DFT results

With DFT-r2SCAN, we obtain for ordered In₀.₇₅Al₀.₂₅P (P4̄3m) a distance to the next valence band of 0.00 eV. With DFT-PBEsol, we obtain for La6Te4SO (C2/m) (at 2 GPa) (remark: without LO-TO splitting) a highest zone-center phonon of 289 cm-1. Calculations on a Ge self-interstitial in Hg₂GeO₄ (Fddd) with DFT-HSE06 (remark: further charges may be stable) yield a transition level above valence band (+4/+2) of 1.34 eV, a transition level below conduction band (+4/+2) of 0.95 eV, a transition level above valence band (+2/+1) of 2.11 eV, a transition level below conduction band (+2/+1) of 0.18 eV, a transition level above valence band (+1/0) of 2.24 eV and a transition level below conduction band (+1/0) of 0.04 eV. Calculations on the (110) surface of C₆H₄Cl₃CsN₂O₃ (P2₁/m) (top layer a half-occupied layer of H, then 2 H, N, O, a half-occupied layer of H and OCl, from the bulk band edges) with DFT-HSE06 yield a surface electron affinity of 1.28 eV. With DFT-r2SCAN, we obtain for ordered In₀.₄Ga₀.₆Sb (F222) a lattice constant a of 3.163 Å, a lattice constant b of 7.940 Å and a lattice constant c of 40.01 Å. Calculations on migration of the Y vacancy in GaY₃O₆ (Cmc2₁) (ion charge: 3, path: the easiest) with HSE06 on a learned potential's paths yield a migration barrier of 1.80 eV. Calculations on SrSb2 (P21/m) with HSE06 + spin-orbit coupling yield a undoped carriers of each sign (300 K) of 1.2e+18 per cm³, a undoped carriers of each sign (600 K) of 1.3e+19 per cm³ and a undoped carriers of each sign (900 K) of 4.4e+19 per cm³. Calculations on RuY₂ (I4/mmm) with r²SCAN+rVV10 yield a mean Bader charge (Y) of 1.18 e and a mean Bader charge (Ru) of -2.35 e. Calculations on CrSeBr (C2/m) (on the lattice of CrTeBr) with rVV10 yield a magnetic moment of 1.00 μB/atom. Calculations on PbCO₃ (Pmmn) with DFT-r2SCAN yield a volume of 12.4 Å³/atom. Experiment gives PbCO3 (Pnma) a volume of 13.50 Å³/atom (diffraction). With DFT-r2SCAN, we obtain for the interface between Y₂Au and 3C-SiC(001) an interface energy of 1.40 J/m². With r²SCAN with HSE06 band edges, we obtain for Cl at the O position in ferroelectric NbLiO₃ (remark: further charges may be stable) a transition level above valence band (+1/0) of 4.31 eV.